Simulation summary

RbBePO4 [Pna2_1]; DD-r²SCANH with spin-orbit coupling; excess of the least direct gap over the band gap by DD-r2SCANH 0.00 eV
HfPdAg intermetallic [Cmcm]; DFT (r2SCAN); quadrupole coupling size (Pd) 117 MHz; highest NQR line (Pd) 34.5 MHz; field gradient Vzz (Ag) -4.33 ×10²¹ V/m²; field gradient's asymmetry (Ag) 0.22
Sc2Pd5Pt intermetallic [Pbam]; DFT (r2SCAN); calculated band gap 0.00 eV
Na3Cr3TiS8 (sodium chromium titanium sulfide) [R-3m]; DFT (r2SCAN); Curie Weiss temperature 11 K
Ag3In2(PO4)3 [C2/c]; DFT (r2SCAN); rms displacement along one axis at 298 K (Ag) 0.156 Å; rms displacement along one axis at 298 K (In) 0.077 Å; rms displacement along one axis at 298 K (P) 0.078 Å; rms displacement along one axis at 298 K (O) 0.106 Å
BiInTe [Pnma]; r²SCAN with spin–orbit coupling (remark: The undoped crystal's own electrons and holes change the coefficient by 10 μV/K or more up to 10¹⁹ per cm³ at 600 K and up to 10²⁰ at 900 K, and the second set's often at heavier doping and lower temperature too. Those values, of which some even have their sign reversed, hang on the gap, and on giving electrons and holes the same relaxation time. r2SCAN usually makes a gap too narrow. HSE06 gives these bands a gap of 0.37 eV); undoped conductivity over relaxation time (a, 300 K) 0.019 ×10¹⁸ per Ω m s; undoped conductivity over relaxation time (a, 600 K) 0.71 ×10¹⁸ per Ω m s; undoped conductivity over relaxation time (a, 900 K) 2.7 ×10¹⁸ per Ω m s; undoped conductivity over relaxation time (b, 300 K) 0.0093 ×10¹⁸ per Ω m s; undoped conductivity over relaxation time (b, 600 K) 0.46 ×10¹⁸ per Ω m s; undoped conductivity over relaxation time (b, 900 K) 2.3 ×10¹⁸ per Ω m s
Ca2MnWO6 (calcium manganese tungsten oxide) [R3]; r²SCAN+U; mean phonon frequency (Ca) 210 cm-1; mean phonon frequency (Mn) 199 cm-1; mean phonon frequency (W) 188 cm-1; mean phonon frequency (O) 422 cm-1
VCl2 (vanadium chloride) [C2/m], under +3% shear between [010] and [001]; HSE06+D3(BJ); calculated band gap 4.08 eV
Sr2AuSi2 (strontium gold silicide) [C2/m]; DFT (r2SCAN); resistivity times mean free path along worst axis 65.4 ×10⁻¹⁶ Ω m²
Y2RhIr3P4 (yttrium rhodium iridium phosphide) [P-4m2]; DFT (r2SCAN); shear modulus 66.4 GPa; Young's modulus 179 GPa; Poisson ratio 0.35; density 10.1 g/cm³; hydrostatic bulk modulus 194 GPa; universal anisotropy index 0.26
Ba2Pd5Si4 (barium palladium silicide) [Cmce]; DFT (r2SCAN); electrons per atom (filled shells, Ba 5p) 6.0; band centre from the Fermi level (filled shells, Ba 5p) -13.79 eV; electrons per atom (filled shells, Pd 4d) 9.3; band centre from the Fermi level (filled shells, Pd 4d) -3.78 eV; electrons per atom (filled shells, Si 3p) 3.0; band centre from the Fermi level (filled shells, Si 3p) -3.42 eV
Fe2PtO6 [Pnnm]; r²SCAN+U; bulk over shear modulus 1.79; longitudinal sound speed 5.51 km/s; transverse sound speed 3.12 km/s; mean sound speed 3.47 km/s; Debye temperature 467 K; minimum lattice thermal conductivity 1.3 W/(m K)
Cu5AuO3 (copper gold oxide) [P-3m1], temperature: 300; Boltzmann equation in PET-MAD, on a structure that the potential relaxed and DFT didn't; mean lattice thermal conductivity at 300 K by the Boltzmann equation in a learned potential 2.73 W/(m K); lattice thermal conductivity in its best direction at 300 K by the Boltzmann equation in a learned potential 2.77 W/(m K); lattice thermal conductivity in its worst direction at 300 K by the Boltzmann equation in a learned potential 2.63 W/(m K); ratio of the best direction's lattice thermal conductivity to the worst's at 300 K by the Boltzmann equation in a learned potential 1.05; mean lattice thermal conductivity with one isotope of each element at 300 K by the Boltzmann equation in a learned potential 2.79 W/(m K); mean width of the phonons, as a share of their frequency, at 300 K by the Boltzmann equation in a learned potential 2.66 %
Ce3Ga4Cl (cerium gallium chloride) [I4/mcm], (101) face, Ga termination above CeGa; DFT (r2SCAN); work function 3.52 eV
Mn2CrTe6 (manganese chromium telluride) [P-31m]; r²SCAN+rVV10 (remark: metallic, and in good metals electrons carry most of the heat); bulk over shear modulus 2.55; longitudinal sound speed 2.88 km/s; transverse sound speed 1.46 km/s; mean sound speed 1.64 km/s; Debye temperature 164 K; minimum lattice thermal conductivity 0.36 W/(m K)
NbNi3Se5 (niobium nickel selenide) [C2/m]; r²SCAN+rVV10; largest atomic moment 1.03 μB; magnetisation 0.02 T; size of the spin polarisation at Fermi level 29 %
Na2Ge2S5 [Cmcm]; DFT (r2SCAN); volume 24.5 Å³/atom; vs observed: volume = 24.11 Å³/atom (diffraction)
HfOs on AlN(10-10); r²SCAN with HSE06 band edges (remark: this method failed its lab check); electron barrier 3.04 eV; hole barrier 2.57 eV
ZrCuZn2 intermetallic [F-43m]; rSCAN; density of states within about 0.2 eV of the Fermi level 0.329 states/eV per atom; mean Fermi velocity 6.910 10⁵ m/s
Ni6GeSe2 [I4mm]; DFT (r2SCAN); formation energy -0.24 eV/atom
Fm-3m Pt(111) on Fd-3m ZnAl2O4(111), fit 2; r²SCAN+rVV10; shortest distance across 2.24 Å
K3Ca2RuO6 (potassium calcium ruthenium oxide) [C2/m]; DFT (r2SCAN); electrons per atom (filled shells, K 3p) 5.9; band centre from the valence band top (filled shells, K 3p) -13.08 eV; electrons per atom (filled shells, Ru 4d) 5.6; band centre from the valence band top (filled shells, Ru 4d) -3.77 eV; electrons per atom (filled shells, O 2p) 5.2; band centre from the valence band top (filled shells, O 2p) -2.05 eV
KCaCu2Cl6 (potassium calcium copper chloride) [P-1]; r²SCAN+U+rVV10; plasma frequency 0.48 eV; rms Fermi velocity 0.55 ×10⁵ m/s; resistivity times mean free path 126 ×10⁻¹⁶ Ω m²; lowest plasma frequency 0.20 eV; highest plasma frequency 0.63 eV; resistivity times mean free path along best axis 76.1 ×10⁻¹⁶ Ω m²
CeSiO4 [I41/amd], at 600 K; DFT (r2SCAN); frequency below which heat is carried (50%) 77 cm-1; frequency below which heat is carried (90%) 277 cm-1
Ni2In3 intermetallic [P-3m1], -1.5% uniaxial deformation along [11-20]; DFT (r2SCAN); density of states within about 0.2 eV of the Fermi level 0.311 states/eV per atom; energy relative to the unstrained cell 1.522 meV/atom; uniaxial stress, positive in tension -1.896 GPa
CdAl4Sb4S [R3m], Cd vacancy defect (VCd); r²SCAN+rVV10 with HSE06 band edges (remark: further charges may be stable); transition level above valence band (-1/-2) 0.12 eV; transition level below conduction band (-1/-2) 1.22 eV
BaSe3 [P-421m], at 300 K; r²SCAN+rVV10; lattice thermal conductivity within one 100 nm grain (a) 1.0 W/(m K); lattice thermal conductivity within one 100 nm grain (b) 1.0 W/(m K); lattice thermal conductivity within one 100 nm grain (c) 0.97 W/(m K)
ZnGe(PO4)2 [C2/m], electrons; HSE06 with spin–orbit coupling; Seebeck coefficient at 900 K (doping 1e+18 per cm³) -533 μV/K; Seebeck coefficient at 900 K (doping 1e+19 per cm³) -336 μV/K; Seebeck coefficient at 900 K (doping 1e+20 per cm³) -155 μV/K
film of Cmcm Al2TiO5(010) on F-43m GaSb(110); r²SCAN+rVV10; work of separation 0.438 J/m²; shortest distance across 1.95 Å; interface dipole 0.403 eV
HgNpCl5 (mercury neptunium chloride) [P-1]; hybrid DFT (HSE06); calculated least direct gap 2.75 eV
Al5C3N [P63mc], O on N's site, in the growth that favours it most; r²SCAN with HSE06 band edges; formation energy with Fermi level at valence band top (charge +1) -0.45 eV; formation energy with Fermi level at valence band top (charge 0) 1.15 eV; formation energy with Fermi level at valence band top (charge -1) 3.33 eV
AgCuHgGeS4 [I-4], valence-band holes; HSE06 with spin–orbit coupling; highest power factor over relaxation time (300 K) 17 ×10¹⁰ W/(m K² s); highest power factor over relaxation time (600 K) 47 ×10¹⁰ W/(m K² s); highest power factor over relaxation time (900 K) 75 ×10¹⁰ W/(m K² s)